Formula  Symmetry  Case  Theory  Result  measured
PtBe5  F-43m  compare: elements  PBEsol  volume in PBEsol 8.73 Å³ per atom; formation energy in PBEsol -0.476 eV per atom  -
Au$_{3}$AsSe$_{3}$  R3c, no. 161  compare: mixture  PBEsol  volume in PBEsol 22.15 Å³ per atom; formation energy in PBEsol -0.007 eV per atom  -
tetragonal PtO  -  compare: mixture  PBEsol  volume in PBEsol 12.68 Å³ per atom; formation energy in PBEsol -0.281 eV per atom  volume = 12.34 Å³/atom (diffraction), formation enthalpy = -71.2 kJ/mol (298 K)
KLi6AsSe2  R-3m  compare: mixture  PBEsol  volume in PBEsol 17.78 Å³ per atom; formation energy in PBEsol -1.006 eV per atom  -
Na2CaSiO4  P213  compare: mixture  PBEsol  volume in PBEsol 12.77 Å³ per atom; formation energy in PBEsol -2.505 eV per atom  volume = 13.08 Å³/atom (diffraction)
LiOsWO6  P321  compare: mixture  PBEsol  volume in PBEsol 10.20 Å³ per atom; formation energy in PBEsol -1.745 eV per atom; largest moment on an atom in PBEsol 0.53 μB  -
KNiBr3  P63/mmc  compare: mixture  PBEsol  volume in PBEsol 26.50 Å³ per atom; formation energy in PBEsol -0.892 eV per atom; largest moment on an atom in PBEsol 1.30 μB  -
K3Sc3Zr2O10  Cmcm  compare: mixture  PBEsol  volume in PBEsol 15.31 Å³ per atom; formation energy in PBEsol -3.087 eV per atom  -
WCa$_{2}$SrO$_{6}$  R3, no. 146  compare: mixture  PBEsol  volume in PBEsol 13.40 Å³ per atom; formation energy in PBEsol -2.866 eV per atom  -
Pd$_{5}$Mg$_{3}$Li$_{5}$Ge$_{5}$  R3m, no. 160  compare: mixture  PBEsol  volume in PBEsol 15.33 Å³ per atom; formation energy in PBEsol -0.530 eV per atom  -
Be$_{6}$B$_{2}$O$_{9}$  P2$_{1}$, no. 4  compare: mixture  PBEsol  volume in PBEsol 6.93 Å³ per atom; formation energy in PBEsol -2.686 eV per atom  -
fluorite-type Al$_{2}$Cu  -  compare: mixture  PBEsol  volume in PBEsol 15.65 Å³ per atom; formation energy in PBEsol -0.183 eV per atom  Al2Cu (I4/mcm): volume = 14.96 Å³/atom (diffraction); Al2Cu (I4/mcm): formation enthalpy = -9.75 kcal/mol (298 K)
Be$_{3}$Ni$_{6}$Si$_{2}$  R-3m, no. 166  compare: mixture  PBEsol  volume in PBEsol 9.62 Å³ per atom; formation energy in PBEsol -0.536 eV per atom  -
AuBa$_{2}$Li$_{6}$  P4mm, no. 99  compare: mixture  PBEsol  volume in PBEsol 27.73 Å³ per atom; formation energy in PBEsol -0.132 eV per atom  -
PbHgPd  F-43m, no. 216  compare: mixture  PBEsol  volume in PBEsol 22.99 Å³ per atom; formation energy in PBEsol -0.160 eV per atom  -
Fe$_{4}$Li$_{2}$S$_{7}$  P1, no. 1  compare: mixture  PBEsol  volume in PBEsol 18.42 Å³ per atom; formation energy in PBEsol -0.500 eV per atom; largest moment on an atom in PBEsol 2.68 μB  -
Cu$_{3}$SrSi  P4/nmm, no. 129  compare: elements  PBEsol  volume in PBEsol 17.09 Å³ per atom; formation energy in PBEsol -0.197 eV per atom  -